Computed values

compound	symmetry	case	measured	functional	remark	result
ZrFeGa	#74	-	-	r2SCAN + SOC	-	Fe orbital moment for magnetization along the a axis 0.067 Bohr magnetons; orbital magnetic moment of iron with spins along the b axis 0.054 Bohr magnetons
InRhBr6	C2	sheet, 1 layer	-	optB86b-vdW	-	surface electron affinity (EA) 4.76 eV
SeO2	#19	-	-	DFT-PBEsol	doubtful	unit-cell parameter b 5.232 angstrom
SrGa2S4	#97	-	SrGa2S4 (orthorhombic, Fddd): band gap 4.4 eV	hybrid DFT (HSE06)	-	computed minimum direct energy gap 4.09 eV; computed SOC-corrected band gap 3.87 eV
MnTl2SnPo4	#121	-	-	r2SCAN+rVV10	-	electron band mass 0.20 m_e
BaV13O18	#1	-	-	r2SCAN+U	-	net magnetization 0.09 μB per atom
RuOCl2	Immm	-	-	r2SCAN+rVV10	-	energy above the ground-state hull 0.0 meV per atom; energy of cohesion 4.03 eV atom⁻¹; ρ 4.30 g/cm³
KPd2Sb2	C2/m	-	-	r2SCAN+rVV10	-	Pd 4d contribution to N(EF) in states per eV per Pd atom 0.24; Sb 5s contribution to N(EF) in states per eV per Sb atom 0.038; Sb 5p contribution to N(EF) in states per eV per Sb atom 0.50
beta-MoGe2	I4/mmm	-	MoGe2 (Pnma): volume 15.65 Å³/atom (diffraction)	DFT (r2SCAN)	-	volume per atom 15.0 A^3/atom
W5MoO12	#19	-	-	r2SCAN+U	-	formation energy from the elements -1.91 eV atom⁻¹
Y5BSe4	#87	-	-	DFT (r2SCAN)	-	average interband contribution to Im(ε) in the 800–2500 nm range 4.1
defect chalcopyrite ZnGa2S4	I-4	-	-	DFT (r2SCAN)	-	bulk modulus 51 GPa
C40 HfSn2	-	(10-11) facet	-	DFT (r2SCAN)	-	surface formation energy 1.11 J/m²
Hg3Si4O8	R-3m	-	-	hybrid DFT (HSE06)	-	computed minimum direct energy gap 1.96 eV; computed SOC-corrected band gap 0.86 eV; ρ 4.09 g/cm³; E_compound − E_competing phases 43 meV per atom
Rb4ZnSb2	#166	calculated at 300 K	-	r2SCAN+rVV10	-	κ_lat 0.78 W m-1 K-1; monoisotopic lattice thermal conductivity 0.78 W m-1 K-1; lattice thermal conductivity at a crystallite size of 100 nm 0.62 W m-1 K-1; lattice thermal diffusivity αL 0.88 mm²/s; isochoric heat capacity Cv 0.88 MJ/(m³ K); specific-heat-weighted anharmonic phonon linewidth in percent of frequency 4.2
ZrFe	#221	-	-	DFT (r2SCAN)	-	net magnetization 0.00 μB per atom
ScHf2Pd3	#74	-	-	DFT (r2SCAN)	-	ε′(633 nm) -5.1; optical dielectric constant (imaginary part, 633 nm) 8.8
Na3TcBr7	Cm	-	-	r2SCAN+rVV10	-	net magnetization 0.00 μB per atom
WMo5N3	#156	-	-	vdW-DF2	-	computed VBM–CBM gap 0.00 eV
RhSi3P3	P21	holes	-	r2SCAN + SOC	-	(S²σ/τ)_max at T = 300 K 13 ×10¹⁰ W/(m K² s); (S²σ/τ)_max at T = 600 K 27 ×10¹⁰ W/(m K² s); (S²σ/τ)_max at T = 900 K 35 ×10¹⁰ W/(m K² s)
Ga5P3Se3	#25	-	-	hybrid DFT (HSE06)	-	computed VBM–CBM gap 1.59 eV
Sn5Se4Te	I4/mmm	-	-	DFT (r2SCAN)	-	volume per atom 28.3 A^3/atom
Bi2Se3	#12	V_Se center, 4i, frac. coords. 0.43 0 0.14, growth conditions minimizing the defect's E_form	-	r2SCAN+rVV10 with HSE06 band edges	further charges may be stable	energy of formation for net charge +2 with the electron chemical potential at the VBM -0.32 eV; energy of formation for net charge 0 with the electron chemical potential at the VBM 1.18 eV
MgO	-	Pd_i center, defect formation energy minimized over growth conditions	-	r2SCAN with HSE06 band edges	-	energy of formation for net charge +4 with the electron chemical potential at the VBM 4.89 eV; energy of formation for net charge +3 with the electron chemical potential at the VBM 3.95 eV; energy of formation for net charge +2 with the electron chemical potential at the VBM 4.44 eV; energy of formation for net charge +1 with the electron chemical potential at the VBM 6.61 eV; energy of formation for net charge 0 with the electron chemical potential at the VBM 9.73 eV; energy of formation for net charge -1 with the electron chemical potential at the VBM 16.85 eV
LaCuZnP2	P3m1	-	-	r2SCAN + SOC	The undoped crystal's own electrons and holes change the coefficient by 10 μV/K or more up to 10¹⁸ per cm³ at 300 K, up to 10¹⁹ at 600 K and up to 10²⁰ at 900 K, and the second set's often at heavier doping and lower temperature too. Those values, of which some even have their sign reversed, hang on the gap, and on giving electrons and holes the same relaxation time. r2SCAN usually makes a gap too narrow. HSE06 gives these bands a gap of 0.48 eV	intrinsic Seebeck coefficient at 300 K -57 μV/K; intrinsic Seebeck coefficient at 600 K -43 μV/K; intrinsic Seebeck coefficient at 900 K -34 μV/K
Ga2TeSe2	Cc	-	-	r2SCAN+rVV10	-	energy above the ground-state hull 40 meV per atom; energy of cohesion 3.35 eV atom⁻¹; ρ 5.30 g/cm³; SOC-corrected formation energy -0.557 eV atom⁻¹
MgAu2Sn	#6	-	-	rMS-RPBEl	doubtful: it includes the strain energy of another functional's geometry	formation energy from the elements -0.40 eV atom⁻¹
monolayer PbI2 on Mo(110)	-	-	-	r2SCAN+rVV10	the sheet didn't stay whole	unrelaxed separation energy per unit area 2.17 J/m²; monolayer–substrate separation 2.51 angstrom; contact work function 4.60 eV; E_vac(with sheet) − E_vac(without sheet) 0.0221 eV
Sc4O	#221	-	-	DFT (r2SCAN)	-	free-carrier plasma energy without interband screening 2.79 eV; energy of the lowest plasmon mode 7.86 eV; plasmonic FOM (−Re ε/Im ε) at 633 nm 0.08; solar absorptance of an opaque sample 49 %; luminous transmittance of a 10 nm thick film 34 %; average interband contribution to Im(ε) in the 800–2500 nm range 25
Pt5In	C2/m	-	-	DFT (r2SCAN)	-	worst-axis ρ0λ 12.4 ×10⁻¹⁶ Ω m²
Pt4Rh2NiAl7	#12	-	-	DFT (r2SCAN)	-	density of states within about 0.4 eV of the Fermi energy 0.395 states/eV per atom
γ-Hf(H2PO4)(PO4)·2H2O	-	-	-	r2SCAN+rVV10 shifted to the HSE06 gap	-	optical absorption edge at 1 μm⁻¹ (direct transitions only) 7.45 eV; computed absorption onset relative to the band gap 0.13 eV; optical absorption edge at 10 μm⁻¹ (direct transitions only) 7.60 eV; direct absorption coefficient at 589 nm 0.00 per μm; ideal solar cell efficiency for a 0.5 μm thick absorber with direct absorption only 0.0 %